{"compound": "ScPt₂Sn₂", "space_group": "P2₁/m", "method": "DFT-r2SCAN", "elastic modulus c44 [GPa]": 34.1, "elastic modulus c55 [GPa]": 34.1, "elastic modulus c66 [GPa]": 37.6, "elastic modulus c15 [GPa]": 14.9, "elastic modulus c25 [GPa]": 2.6, "elastic modulus c35 [GPa]": 17.0}
{"compound": "RbNaTeCl6", "space_group": "P312", "system": "on the lattice of RbNaTeBr6", "method": "DFT-HSE06", "calculated direct band gap [eV]": 3.955}
{"compound": "Ta₂Al₂C", "space_group": "P3̄m1", "method": "DFT-r2SCAN", "cell volume per atom [Å³/atom]": 15}
{"compound": "MgTaVO₆", "space_group": "P4₂nm", "method": "DFT-r2SCAN", "number of electrons in occupied 5d states per Ta atom": 2.3, "occupied Ta 5d band centre relative to the VBM [eV]": -4.25, "number of electrons in occupied 3d states per V atom": 2.8, "occupied V 3d band centre relative to the VBM [eV]": -4.22, "number of electrons in occupied 2p states per O atom": 4.9, "occupied O 2p band centre relative to the VBM [eV]": -2.91}
{"compound": "portlandite (Ca(OH)₂)", "expt.": "volume = 10.84 Å³/atom (83 K, diffraction)", "method": "optB86b-vdW", "cell volume per atom [Å³/atom]": 11}
{"compound": "SnTa2O6", "space_group": "C2/c", "system": "electrons", "method": "r2SCAN + spin-orbit coupling", "Seebeck coefficient at 300 K and a carrier concentration of 1e+18 cm⁻³ [uV/K]": -717, "Seebeck coefficient at 300 K and a carrier concentration of 1e+19 cm⁻³ [uV/K]": -519, "Seebeck coefficient at 300 K and a carrier concentration of 1e+20 cm⁻³ [uV/K]": -320, "Seebeck coefficient at 300 K and a carrier concentration of 1e+21 cm⁻³ [uV/K]": -121}
{"compound": "MnPo", "space_group": "F-43m", "method": "r2SCAN+rVV10", "cell volume per atom [Å³/atom]": 34}
{"compound": "ZrCl4", "space_group": "P2/c", "method": "r2SCAN+rVV10 and r2SCAN", "Fröhlich coupling constant α for holes": 4.76, "binding energy of the hole polaron [meV]": 157, "mean polar LO phonon energy [meV]": 31}
{"compound": "BaPdS₂", "space_group": "Cmcm", "system": "(110) slab, Ba-terminated, with S beneath, from the bulk band edges", "method": "r2SCAN+rVV10", "surface electron affinity [eV]": 3.1}
{"compound": "ErVO4", "space_group": "I41/a", "system": "(112) surface", "method": "r2SCAN+rVV10", "surface energy [J/m²]": 1.3}
{"compound": "HfAuAl", "space_group": "P6₃/mmc", "system": "(112̄0) slab, film 4.4 angstroms in thickness", "method": "SCAN+rVV10", "remark": "doubtful: it includes the strain energy of another functional's geometry", "surface energy [J/m²]": 2.0}
{"compound": "Co₂NiGe₂", "space_group": "R3m", "system": "at 8 gigapascals", "method": "DFT-PBEsol", "lowest optical phonon frequency at Γ (imaginary shown as negative) [cm^-1]": 148.6}
{"compound": "YPtGa2", "space_group": "Cmcm", "method": "DFT-r2SCAN", "NN Ga–Ga separation [angstrom]": 2.60, "closest Pt–Ga contact distance [angstrom]": 2.63, "closest Y–Pt contact distance [angstrom]": 2.93}
{"compound": "BaSr₂Mg₂Ga₂", "space_group": "R3̄m", "method": "DFT-r2SCAN", "DOS at EF [per eV per atom]": 0.48}
{"compound": "LaIr₂Sn₂", "space_group": "P2₁/m", "method": "DFT-r2SCAN", "DOS at EF [per eV per atom]": 0.64}
{"compound": "WNi5Pt6", "space_group": "Immm", "method": "DFT-r2SCAN", "DOS at EF [per eV per atom]": 0.68}
{"compound": "Ba₂FeS₃", "space_group": "Pnma", "method": "r2SCAN+rVV10", "me*[010] [m_e]": 16, "me*[100] [m_e]": 21, "electron mass parallel to the c-axis [m_e]": 48}
{"compound": "Y₂Hf₂O₅Se₂", "space_group": "I4/mmm", "method": "DFT-r2SCAN", "K0 [GPa]": 123}
{"compound": "IrP₂", "space_group": "P2₁/c", "system": "small electron polaron", "method": "DFT-r2SCAN", "remark": "no self-trapped carrier was found", "self-trapping energy [eV]": 0.00}
{"compound": "tetragonal MgF₂(100)/cubic ErNiSb(110) stack", "method": "r2SCAN+rVV10", "work of separation W_sep [J/m²]": 0.633, "shortest interatomic distance across the interface [angstrom]": 2.34, "interface dipole [eV]": -0.222}
{"compound": "Ni₃Zn₂Sb", "space_group": "P3̄m1", "method": "DFT-r2SCAN", "volume-normalised absorption cross-section of a small spherical particle in water over 400–700 nm [μm²/μm³]": 21, "volume-normalised absorption cross-section of a small spherical particle in water over 700–1350 nm [μm²/μm³]": 9.4}
{"compound": "MgZnO₂", "space_group": "I4̄2d", "system": "valence-band holes", "method": "HSE06 + spin-orbit coupling", "Seebeck coefficient at 900 K and a carrier concentration of 1e+18 cm⁻³ [uV/K]": 873, "Seebeck coefficient at 900 K and a carrier concentration of 1e+19 cm⁻³ [uV/K]": 674, "Seebeck coefficient at 900 K and a carrier concentration of 1e+20 cm⁻³ [uV/K]": 476, "Seebeck coefficient at 900 K and a carrier concentration of 1e+21 cm⁻³ [uV/K]": 281}
{"compound": "Mg₂MnO₄", "space_group": "Cmmm", "system": "at a temperature of 600 K", "method": "r2SCAN+U", "median speed of the phonons responsible for heat conduction along the easiest heat-flow direction [km s⁻¹]": 4.1, "median τph (heat carriers, highest-κ direction) [ps]": 1.9}
{"compound": "CdGa₄P₄S", "space_group": "R3m", "method": "DFT-r2SCAN", "ordinary index of refraction no (E ⊥ c)": 2.938, "refractive index nc (E ∥ c)": 2.934}